DFT results

divanadium phosphide in Amm2, No. 38 / r2SCAN / cell volume per atom 13 Å3/atom
Ba$_3$Ta$_2$Se$_9$ in P2$_1$/c, No. 14 / PBEsol / cell volume per atom 28 Å3/atom; vs measured: volume 28.37 Å³/atom (273 K, diffraction)